formula; space group; system; theory; result; experiment
U3Rb2Po6; C2/m, monoclinic; -; r2SCAN+rVV10; E_form -0.88 eV per atom; -
potassium barium uranium oxide KBa4U3O12; Im-3m, cubic; -; HSE; calculated bandgap 3.83 eV; -
Ge2Te3; P-31m, trigonal; -; r2SCAN+rVV10; "rms vibrational amplitude of germanium along a single axis at T = 298 K 0.129 Å; rms vibrational amplitude of tellurium along a single axis at T = 298 K 0.124 Å"; -
Fe2Al3Si; Fd-3m; -; r²SCAN; "ρ_calc 4.75 g/cm3; formation energy with respect to competing phases 8 meV per atom; cohesive energy E_c 4.38 eV per atom; density of states at the Fermi level 0.32 per eV per atom"; -
Ho2C3O9; I213, cubic; -; r²SCAN; "average Bader volume per Ho atom 13.0 Å³; average Bader volume per C atom 3.3 Å³; average Bader volume per O atom 14.9 Å³"; -
AgBiP2S6; P-1; -; r2SCAN and r2SCAN+rVV10; highest polar longitudinal optical phonon frequency 604 cm^-1; -
α-Si3N4; P31c; -; DD-RSH-CAM; "calculated maximum gap around the Fermi energy 7.359 eV; calculated highest occupied to lowest unoccupied eigenvalue gap 7.359 eV"; optical gap 5.6 eV (powder, diffuse reflectance edge)
barium iron fluoride BaFeF4; Cmc21, orthorhombic; start: r²SCAN; G0W0@r2SCAN; "r2SCAN+G0W0 band gap 5.23 eV; minimum spin-conserving direct band gap (r2SCAN+G0W0) 5.24 eV; spin splitting of the conduction band edge (r2SCAN+G0W0) 0.00 eV; energy separation between the spin-up and spin-down valence band maxima in single-shot GW starting from r2SCAN 0.00 eV"; -
La-Zn-Ga compound La4ZnGa3; I4/mmm, tetragonal; -; r²SCAN; "wavelength of the reflectance dip 620 nm; reflectivity at the bottom of the spectral dip 57 %"; -
magnesium thallium cobalt fluoride MgTl2CoF6; Fm-3m, cubic; Ga substitutional on Co, site fraction 1/4; r²SCAN; "D(E) averaged from about 0.4 eV below to about 0.4 eV above E_F 0.253 states/eV per atom; spin polarisation near the Fermi level -100 %; total magnetic moment per cell 8 μB; largest single-site spin moment (m_max) 2.463 μB"; -
BiU2SbTe2; P-4m2, tetragonal; m/n superlattice, m = 1, n = 1; PBEsol+SOC; "D(E) averaged from about 0.4 eV below to about 0.4 eV above E_F 1.923 states/eV per atom; largest single-site spin moment (m_max) 2.011 μB; largest magnitude of the atomic orbital moment μ_L 2.787 μB"; -
Rb5Br2Cl3; C2/m; -; r2SCAN+rVV10; "conduction-band density-of-states effective mass 0.43 m0; N_c at 300 K 7e+18 cm^-3; ΔE to next CB 1.67 eV; effective mass of a hole (m*_h) 3.5 m0; valence band DOS mass 3.7 m0; effective density of states in the valence band at 300 K 1.8e+20 cm^-3"; -